DFT results

When PdBr2 (P21/c) is measured, the standard entropy is 125 J/(mol K) (298 K, transpiration). Calculations on PdBr$_2$ [Pnnm] with r²SCAN+rVV10, harmonic yield a ratio of the lowest phonon gap's upper edge to its lower (1 if there is no gap) by r2SCAN of 1.18, a zero-point energy by r2SCAN of 25.2 meV per atom and a vibrational entropy at 298 K by r2SCAN of 123.9 J/(mol K).
With PBEsol, we obtain for NaInSe2 [R-3m] an entropy at 298.15 K of 159.20 J/(mol K).
Measurements on Al (Fm-3m) find a linear thermal expansion coefficient of 23.1 10⁻⁶/K (298 K, CRC Handbook value), a Grüneisen parameter of 2.17 (298 K, from thermal expansion data), a heat capacity of 24.3 J/(mol K) (fcc, 298 K) and a standard entropy of 28.33 J/(mol K) (298.15 K). Calculations on Al with PBEsol yield a mean linear thermal expansion coefficient at 300 K of 19.65 10⁻⁶/K, a mean Grüneisen parameter at 300 K of 2.055, a heat capacity at constant pressure at 300 K of 23.86 J/(mol K) and an entropy at 298.15 K of 26.89 J/(mol K).
Calculations on Li$_6$AuZn [Pm$\bar{3}$] with a learned potential, quasi-harmonic to first order, at constant pressure, on a structure that the potential relaxed and DFT didn't yield a heat capacity at constant pressure at 300 K by a learned potential of 185.6 J/(mol K).
Calculations on Li$_4$BaTe$_3$ [P4/mmm] (element: Ba) with PBEsol, harmonic yield a ratio of the lowest phonon gap's upper edge to its lower (1 if there is no gap) by PBEsol of 2.01, a zero-point energy by PBEsol of 35.0 meV per atom, a vibrational entropy at 298 K by PBEsol of 282.4 J/(mol K), a mean frequency of Ba's vibrations by PBEsol of 60 cm⁻¹, a mean force constant of Ba by PBEsol of 33 N/m and a root-mean-square displacement of Ba along one axis at 0 K by PBEsol of 0.0481 Å.
Calculations on Co$_3$NiSi$_8$ [Pm$\bar{3}$m] with PET-OMAD-S (machine-learned potential) yield a mean linear thermal expansion coefficient at 300 K of 8.094 10⁻⁶/K, a mean Grüneisen parameter at 300 K of 1.605, a heat capacity at constant pressure at 300 K of 254.3 J/(mol K) and an entropy at 298.15 K of 233.0 J/(mol K).
In experiments on GeO2 (P42/mnm), the linear thermal expansion coefficient is 4.51 10⁻⁶/K (tetragonal, 300 K, directional average), the Grüneisen parameter is 1.166 (rutile, 293 K, thermal, from Hill average bulk modulus, ultrasonic pulse), the heat capacity is 50.166 J/(mol K) (tetragonal, 298 K) and the standard entropy is 39.71 J/(mol K) (crII, 298.15 K). With PET-OMAD-S (machine-learned potential), we obtain for rutile GeO$_2$ a mean linear thermal expansion coefficient at 300 K of 5.539 10⁻⁶/K, a mean Grüneisen parameter at 300 K of 1.195, a heat capacity at constant pressure at 300 K of 52.53 J/(mol K) and an entropy at 298.15 K of 42.69 J/(mol K).
When LiV2O4 (Fd-3m) is measured, the Sommerfeld coefficient is 420 mJ/(mol K²) (single crystal, approximate, heavy-fermion low-temperature value). Calculations on spinel LiV$_2$O$_4$ (j: 0.3, double counting: following, kelvin: 600) with PBEsol+DMFT at 600 K with J = 0.3 eV, paramagnetic yield a paramagnet's gap by DMFT of 0.0 eV, a mass enhancement by DMFT of 3.2, an electronic heat capacity coefficient γ by DMFT, per formula unit of 115.5 mJ/(mol K²), a paramagnet's largest lasting local moment along one axis by DMFT of 1.0 μB and a largest instantaneous local moment along one axis by DMFT of 1.64 μB.
Calculations on BaSn$_5$ [P6/mmm] with r²SCAN, harmonic yield a ratio of the lowest phonon gap's upper edge to its lower (1 if there is no gap) by r2SCAN of 1, a zero-point energy by r2SCAN of 14.2 meV per atom and a vibrational entropy at 298 K by r2SCAN of 318.6 J/(mol K).
Calculations on ThCr2Si2-type SrCo$_2$Si$_2$ [I4/mmm] with PBEsol yield a lowest optical phonon at the zone centre (negative if imaginary) of 162.6 cm⁻¹, a mean linear thermal expansion coefficient at 300 K of 10.74 10⁻⁶/K, a mean Grüneisen parameter at 300 K of 1.103, a heat capacity at constant pressure at 300 K of 112.55 J/(mol K) and an entropy at 298.15 K of 129.80 J/(mol K).
Calculations on LiFe3PdP12 [R-3] with a learned potential, quasi-harmonic to first order, at constant pressure, on a structure that the potential relaxed and DFT didn't yield a heat capacity at constant pressure at 300 K by a learned potential of 357 J/(mol K).
With r²SCAN+rVV10, harmonic, at constant volume, we obtain for Sr4NiPdCu2 [P-6m2] a harmonic heat capacity at 298 K by r2SCAN of 194.4 J/(mol K).